{"compound": "tetragonal Ba2ScO3F", "space_group": "#129", "system": "[001] axis strained uniaxially by -0.8%", "method": "DFT-HSE06", "average volume per atom [Å3/atom]": 16.7}
{"compound": "Li2Nd2Ge3", "space_group": "Cmcm", "method": "DFT-r2SCAN", "44 component of the elastic stiffness tensor in Voigt notation [GPa]": 42.4, "55 component of the elastic stiffness tensor in Voigt notation [GPa]": 67.7, "66 component of the elastic stiffness tensor in Voigt notation [GPa]": 54.7}
{"compound": "tetragonal BeZnSi2P4", "space_group": "#82", "system": "electrons", "method": "HSE06 with spin–orbit coupling", "Seebeck coefficient at 900 K and a carrier concentration of 1e+18 cm⁻³ [μV K⁻¹]": -648, "Seebeck coefficient at 900 K and a carrier concentration of 1e+19 cm⁻³ [μV K⁻¹]": -450, "Seebeck coefficient at 900 K and a carrier concentration of 1e+20 cm⁻³ [μV K⁻¹]": -257, "Seebeck coefficient at 900 K and a carrier concentration of 1e+21 cm⁻³ [μV K⁻¹]": -100}
{"compound": "tetragonal CsSn2Br5", "space_group": "#140", "measured": "band gap 3.3 eV (powder, diffuse reflectance)", "method": "DFT-r2SCAN", "calculated minimum direct band gap [eV]": 2.871}
{"compound": "rhombohedral YAsO3", "space_group": "#160", "method": "DFT-HSE06", "maximum zone-centre phonon frequency ω_max of the modelled cell [cm^-1]": 794.1}
{"compound": "NaAuSnTe2", "space_group": "P2/c", "method": "r²SCAN+rVV10", "orbital-resolved DOS at E_F for Au 5d (eV⁻¹ per Au atom)": 0.040, "orbital-resolved DOS at E_F for Sn 5s (eV⁻¹ per Sn atom)": 0.067, "orbital-resolved DOS at E_F for Sn 5p (eV⁻¹ per Sn atom)": 0.10, "orbital-resolved DOS at E_F for Te 5s (eV⁻¹ per Te atom)": 0.003, "orbital-resolved DOS at E_F for Te 5p (eV⁻¹ per Te atom)": 0.098}
{"compound": "tetragonal Ti2Pd9Ge", "space_group": "#123", "method": "DFT-r2SCAN", "minimum titanium–palladium bond distance d_min [Å]": 2.73, "first-neighbor distance r(Pd–Pd) [Å]": 2.74, "minimum palladium–germanium bond distance d_min [Å]": 2.75}
{"compound": "orthorhombic ordered ZrSn0.5Si1.5", "space_group": "#20", "method": "DFT-r2SCAN", "bulk elastic modulus [GPa]": 121}
{"compound": "tetragonal ordered CoPt4Zn0.5Cd0.5", "space_group": "#139", "system": "at 5 gigapascals", "method": "DFT-r2SCAN", "wavenumber of the lowest-lying optical phonon at the Brillouin zone centre (negative if imaginary) [cm^-1]": -61.07}
{"compound": "WMo2Al", "space_group": "P42/mmc", "method": "EAM (force field)", "wavenumber of the lowest-lying optical phonon at the Brillouin zone centre (negative if imaginary) [cm^-1]": 131.8}
{"compound": "CsK2InCl6", "space_group": "R3", "system": "neutral In interstitial, 40-atom cell, from the pure elements", "method": "r²SCAN+rVV10", "formation enthalpy [eV]": 0.82}
{"compound": "monoclinic Sr3Co2IrO9", "space_group": "#5", "method": "r²SCAN+U", "conduction-band density-of-states effective mass [mₑ]": 4.8, "N_C (300 K) [cm⁻³]": 2.6e+20, "energy separation to the next conduction band of the same spin [eV]": 0.15, "effective mass (holes) [mₑ]": 5.4, "DOS effective mass m*_DOS (holes) [mₑ]": 10, "effective density of states at the valence band edge at 300 K [cm⁻³]": 8.5e+20}
{"compound": "orthorhombic CsAcZnSe3", "space_group": "#63", "method": "r²SCAN+rVV10", "hull distance [meV/atom]": 22, "cohesion energy [eV per atom]": 4.06, "mass per unit volume [g/cc]": 5.41, "energy of formation including the spin-orbit interaction [eV per atom]": -1.660}
{"compound": "trigonal FeGaTeO6", "space_group": "#163", "method": "r²SCAN+U", "average Bader volume per Fe atom [Å^3]": 8.0, "average Bader volume per Ga atom [Å^3]": 6.8, "average Bader volume per Te atom [Å^3]": 8.3, "average Bader volume per O atom [Å^3]": 12.0}
{"compound": "monoclinic PtSiSb", "space_group": "#14", "method": "DFT-r2SCAN", "vibrational Helmholtz energy A_vib at 50 K [meV/atom]": 37, "vibrational Helmholtz energy A_vib at 100 K [meV/atom]": 34, "vibrational Helmholtz energy A_vib at 200 K [meV/atom]": 17, "vibrational Helmholtz energy A_vib at 298 K [meV/atom]": -10, "vibrational Helmholtz energy A_vib at 600 K [meV/atom]": -134, "vibrational Helmholtz energy A_vib at 1000 K [meV/atom]": -358}
{"compound": "monoclinic Rb3HTe2O8", "space_group": "#12", "method": "DFT-r2SCAN", "average volume per atom [Å3/atom]": 18.9}
{"compound": "Ti8Sn2Te", "space_group": "C2/m", "method": "DFT-r2SCAN", "EFG tensor eigenvalue V_zz for Sn [×10²¹ V/m²]": 3.26, "asymmetry parameter of the electric field gradient at Sn": 0.18, "EFG tensor eigenvalue V_zz for Te [×10²¹ V/m²]": 12.7, "asymmetry parameter of the electric field gradient at Te": 0.45}
{"compound": "bilayer with MoSSe on top of In2Se3-oct", "method": "HSE06 with r²SCAN's spin-orbit shift", "calculated bandgap of In2Se3-oct [eV]": 1.50, "calculated bandgap of MoSSe [eV]": 1.94}
{"compound": "SrNiIrP2", "space_group": "I-4m2", "method": "DFT-r2SCAN", "orbital-resolved DOS at E_F for Sr 4d (eV⁻¹ per Sr atom)": 0.40, "orbital-resolved DOS at E_F for Ni 3d (eV⁻¹ per Ni atom)": 0.82, "orbital-resolved DOS at E_F for Ir 5d (eV⁻¹ per Ir atom)": 0.67, "orbital-resolved DOS at E_F for P 3p (eV⁻¹ per P atom)": 0.40}
{"compound": "monoclinic In2Rh3O8", "space_group": "#12", "method": "DFT-r2SCAN", "2p-projected electron count per O site in the occupied bands": 4.9, "centroid of the occupied O 2p PDOS (E_F = 0) [eV]": -4.43}
{"compound": "hexagonal CePd2Ga3", "space_group": "#191", "system": "(10-10) surface plane", "method": "RPBE", "RPBE ΔE_ads(*C) [eV]": 2.251, "CH3 adsorption energy using the revised PBE functional of Hammer, Hansen and Nørskov [eV]": 0.67, "difference in adsorption energy (C minus CH3) calculated with the RPBE functional [eV]": 1.58}
{"compound": "zinc aluminate spinel", "space_group": "#227", "system": "F_O, at the chemical potential limit most favorable to the defect", "method": "r²SCAN with HSE06 band edges", "remark": "further charges may be stable", "formation energy (E_F = E_g/2) [eV]": 0.26}
{"compound": "orthorhombic LaSi (lanthanum monosilicide)", "space_group": "#62", "system": "keeping the ZrSi lattice", "method": "DFT-HSE06", "calculated band gap E_g [eV]": 0.00}
{"compound": "Cd3Se2S", "space_group": "Cc", "method": "r²SCAN+rVV10", "formation energy from the elements [eV per atom]": -0.74}
{"compound": "V2CrSi", "space_group": "Ama2", "method": "DFT-r2SCAN", "interband contribution to ε_2 at 3 eV": 24, "interband contribution to ε_2 at 5 eV": 8.2}
{"compound": "CaSm2Se4", "space_group": "I-42d", "method": "HSEsol", "ε_inf": 8.01, "frequency of the lowest Γ-point optical mode [cm^-1]": 71, "maximum zone-center phonon frequency with LO-TO splitting [cm^-1]": 236}
{"compound": "BaNi2Sb2", "space_group": "P21/m", "method": "DFT-HSE06", "calculated band gap E_g [eV]": 0.00}
{"compound": "BaNi2Sn2O7", "space_group": "I4/mmm", "method": "r²SCAN+U", "u_rms,∥c(Ba, 298 K) [Å]": 0.094, "Ba RMS displacement ⊥ c at 298 K [Å]": 0.073, "u_rms,∥c(Ni, 298 K) [Å]": 0.067, "Ni RMS displacement ⊥ c at 298 K [Å]": 0.060, "u_rms,∥c(Sn, 298 K) [Å]": 0.050, "Sn RMS displacement ⊥ c at 298 K [Å]": 0.053}
{"compound": "ZrS2(0001)/BiOF(001) junction", "method": "r²SCAN+rVV10", "work of separation [J/m²]": 0.306, "shortest film–substrate distance [Å]": 2.92, "interface dipole [eV]": 0.0537}
{"compound": "hexagonal V2GaC", "space_group": "#194", "system": "(10-10) surface plane, 5.0-Å-thick slab", "method": "rev-vdW-DF2", "calculated band gap E_g [eV]": 0.00}
{"compound": "β-hafnium nitride bromide", "space_group": "#166", "method": "r²SCAN+rVV10", "electron effective mass m* [mₑ]": 0.89}
{"compound": "rhombohedral Cs2KNp3O12", "space_group": "#166", "method": "r²SCAN shifted to the HSE06 gap with spin–orbit coupling", "static index of refraction (electronic only)": 2.05, "ε_inf": 4.22, "real refractive index (589 nm)": 2.20, "long-wavelength birefringence": 0.141, "double refraction for 589 nm light": 0.276, "direct absorption edge (α = 1 μm⁻¹) [eV]": 2.58}